Computed values

Within r²SCAN, tetragonal YPd9In2 in P4/mmm is found to have an elastic stiffness constant C11 of 180 GPa, an elastic stiffness constant C12 of 133 GPa, an elastic stiffness constant C13 of 139 GPa, an elastic stiffness constant C33 of 180 GPa, an elastic stiffness constant C44 of 73.7 GPa and an elastic stiffness constant C66 of 66.0 GPa.
Within GGA-PBEsol, trigonal Co5Pt4Ni in P3m1 is found to have an average volume per atom of 12.6 Å3/atom.
wadsleyite (Mg2SiO4) in Imma was studied in r²SCAN, where its band-gap shift per unit pressure equals 39.7 meV/GPa, its calculated dE_g/d ln V equals -6.79 eV, its calculated direct band gap deformation potential ∂Eg,dir/∂ln V equals -6.64 eV and its bulk modulus of elasticity equals 171 GPa. Experimentally, it has a bulk modulus of 170 GPa (Brillouin scattering).
SrPdAs2 in Cmcm was studied in r²SCAN, where its width of the hyperbolic frequency range equals 0.00 eV and its average interband ε₂ between 800 and 2500 nm equals 29.